Task: estimate the PBEsol result for rhombohedral Y$_2$PtTe (space group R-3m).
Answer: ΔH$_f$ -1.26 eV/atom

Task: estimate the PBEsol result for PuRu3C (space group Pm-3m).
Answer: ΔH$_f$ -0.12 eV/atom

Task: estimate the r2SCAN result for monoclinic Ca$_2$CuRuO$_6$ (space group C2).
Answer: ΔH$_f$ -1.90 eV/atom

Task: estimate the r2SCAN result for tetragonal Sr$_{10}$Ge$_6$F (space group I-42m).
Answer: ΔH$_f$ -0.98 eV/atom

Q: What does r2SCAN give for tetragonal Ca$_2$MgAg$_2$ (space group P4/mbm)?
A: The ΔH$_f$ is -0.26 eV/atom.

Q: What does r2SCAN give for monoclinic ScZr$_3$N$_5$ (space group C2/m) (spin-restricted)?
A: The ΔH$_f$ is -1.87 eV/atom.

Task: estimate the r2SCAN result for rhombohedral SrCa$_2$(PO$_4$)$_2$ (space group R-3m).
Answer: ΔH$_f$ -3.12 eV/atom

Task: estimate the r²SCAN+U+rVV10 result for orthorhombic CoMoPoO$_6$ (space group P2$_1$2$_1$2).
Answer: ΔH$_f$ -1.54 eV/atom

Task: estimate the HSEsol result for monoclinic Mg$_3$Hg$_4$Cd$_8$SnS$_{16}$ (space group Pm).
Answer: ΔH$_f$ -0.73 eV/atom

Task: estimate the PET-OMAD-S (machine-learned potential) result for monoclinic ScAlN$_2$ (space group C2/m).
Answer: ΔH$_f$ -1.63 eV/atom

Task: estimate the HSE06 result for tetragonal CoGa$_3$ (space group P4$_2$/mnm).
Answer: ΔH$_f$ -0.17 eV/atom
Experimentally, it has a formation enthalpy of -117.6 kJ/mol (powder, 298 K, direct synthesis calorimetry).

Task: estimate the r²SCAN+rVV10 result for monoclinic Y$_2$ScIn$_3$Te$_6$ (space group C2/m).
Answer: ΔH$_f$ -1.09 eV/atom

Task: estimate the r²SCAN+rVV10 result for Ca2MgPbTe4 (space group No. 10).
Answer: ΔH$_f$ -1.29 eV/atom

Task: estimate the r2SCAN result for hexagonal CoPd$_3$Ge$_2$ (space group P-62m).
Answer: ΔH$_f$ -0.35 eV/atom

Q: What does MS2 give for orthorhombic Ba$_2$SmInTe$_5$ (space group Cmc2$_1$)?
A: The ΔH$_f$ is -1.38 eV/atom.

Q: What does r2SCAN give for orthorhombic La$_4$Pd$_3$Zn (space group Pmm2)?
A: The ΔH$_f$ is -0.70 eV/atom.

Q: What does LDA give for orthorhombic Ca$_2$Fe$_4$B$_4$ON (space group Cmmm) (remark: doubtful: it includes the strain energy of another functional's geometry)?
A: The ΔH$_f$ is -0.80 eV/atom.

Task: estimate the PBEsol result for monoclinic Lu$_6$As$_2$Sb$_3$Bi (space group C2/m).
Answer: ΔH$_f$ -1.09 eV/atom

Q: What does GAM give for trigonal RbMnVBr$_6$ (space group P312) (remark: doubtful: it includes the strain energy of another functional's geometry)?
A: The ΔH$_f$ is -1.12 eV/atom.

Task: estimate the PBEsol result for KHf2PbSe6 (space group C2/c).
Answer: ΔH$_f$ -0.99 eV/atom

Q: What does r2SCAN give for orthorhombic ErMnSi (space group Pnma)?
A: The ΔH$_f$ is -0.68 eV/atom.

Task: estimate the r2SCAN result for hexagonal Hf$_3$Zr$_3$FeGa$_2$ (space group P-62m).
Answer: ΔH$_f$ -0.31 eV/atom

Task: estimate the r2SCAN result for hexagonal Cs$_3$LaTe$_2$O$_9$ (space group P6$_3$/mmc).
Answer: ΔH$_f$ -1.92 eV/atom

Q: What does r2SCAN give for orthorhombic PtAu (space group Cmmm)?
A: The ΔH$_f$ is 0.04 eV/atom.

Q: What does r²SCAN+rVV10 give for hexagonal actinium trichloride (AcCl$_3$) (space group P6$_3$/m)?
A: The ΔH$_f$ is -2.96 eV/atom.

Task: estimate the PET-OMat-S (machine-learned potential) result for orthorhombic Cs$_2$AgNbS$_4$ (space group Fddd).
Answer: ΔH$_f$ -1.07 eV/atom

Task: estimate the PBEsol+D3(BJ) result for tetragonal Ba$_2$LuO$_3$Br (space group P4/nmm) (remark: doubtful: it includes the strain energy of another functional's geometry).
Answer: ΔH$_f$ -3.25 eV/atom

Task: estimate the r2SCAN result for rhombohedral CoMn$_2$TiO$_6$ (space group R3).
Answer: ΔH$_f$ -2.27 eV/atom

Q: What does LDA give for orthorhombic scandium orthophosphate (ScPO$_4$) (space group Cmcm) (remark: doubtful: it includes the strain energy of another functional's geometry)?
A: The ΔH$_f$ is -3.24 eV/atom.

Q: What does r²SCAN+U give for rhombohedral Ca$_2$NiTiO$_6$ (space group R-3)?
A: The ΔH$_f$ is -2.60 eV/atom.

Q: What does r2SCAN give for tetragonal Ta$_7$W (space group P-4m2)?
A: The ΔH$_f$ is 0.04 eV/atom.

Q: What does HSE06+D3(BJ) give for tetragonal Bi$_2$O$_2$BrI (space group P4mm) (remark: doubtful: it includes the strain energy of another functional's geometry)?
A: The ΔH$_f$ is -1.21 eV/atom.